First-principles data

With r²SCAN+rVV10, we obtain for CH4MoN2O4 (No. 13) a calculated band gap of 3.22 eV.
With r²SCAN, we obtain for Sc5Si2Se2 (Cmce) a magnetisation of 0.15 T and a spin polarisation at Fermi level of -14 %.
With r²SCAN with spin–orbit coupling, we obtain for VNiPd6 (No. 123) an orbital moments (spins along c, Ni) of 0.082 μB and an orbital moments (spins along a, Ni) of 0.098 μB.
Calculations on Na3AgF7 (No. 8) with r²SCAN yield a mean spins with what they induce (Ag) of 1 μB.
Calculations on Cmmm Ta5B6(010) on I41md NbAs(101) with r²SCAN+rVV10 yield a shortest distance across of 1.96 Å.
Calculations on Rb3Au3Sb2 (No. 166) with r²SCAN+rVV10 yield a volume of 32.2 Å³/atom. As measured, it has a volume of 32.49 Å³/atom (diffraction).
With r²SCAN+rVV10, we obtain for Tl5At2Br3 (No. 12) an electrons per atom (filled shells, Tl 6s) of 1.9, a band centre from the valence band top (filled shells, Tl 6s) of -4.26 eV, an electrons per atom (filled shells, Tl 6p) of 0.9, an electrons per atom (filled shells, At 6p) of 5.1, a band centre from the valence band top (filled shells, At 6p) of -1.48 eV and an electrons per atom (filled shells, Br 4p) of 5.4.
Calculations on MgCrTiS4 (No. 74) with r²SCAN yield a plasma frequency of 0.67 eV, a rms Fermi velocity of 1.43 ×10⁵ m/s, a resistivity times mean free path of 172 ×10⁻¹⁶ Ω m², a lowest plasma frequency of 0.45 eV, a highest plasma frequency of 0.92 eV and a resistivity times mean free path along best axis of 102 ×10⁻¹⁶ Ω m².
With PBEsol, we obtain for ε-FeSi (P213) (+2% biaxial strain in the (001) plane) an energy relative to the unstrained cell of 11.52 meV/atom and a mean in-plane stress, positive in tension of 8.435 GPa.
Calculations on the Cd3HgTe4 (11-20) surface (No. 156) (4.6 Å thin film) with HISS yield a surface electron affinity of 3.11 eV.
Calculations on a random alloy of Cr0.5Zr0.5B2 (P6/mmm) with r²SCAN yield a mean nearest neighbour distances (Cr–B) of 2.43 Å and a mean nearest neighbour distances (Zr–B) of 2.48 Å.
With vdW-DF2, we obtain for a neutral oxygen monovacancy in Ba2ZrPdO6 (No. 225) (40-atom simulation cell) a calculated widest gap near the Fermi level of 0.527 eV and a calculated gap between filled and empty levels of 0.527 eV.
Calculations on Cu3ReCl2F6 (No. 12) with r²SCAN+rVV10 yield a resistivity times mean free path along worst axis of 204 ×10⁻¹⁶ Ω m² and a spin polarisation of current of 100 %.
Calculations on Cs3LiU2Te6 (No. 12) with r²SCAN+rVV10 yield a calculated band gap with spin-orbit coupling of 0.00 eV.
With PBEsol, we obtain for YbNiIn5 (P4/mmm) a formation energy of -0.34 eV/atom.
Calculations on SrMg4Au5 (No. 123) with r²SCAN yield a bulk modulus of 79 GPa.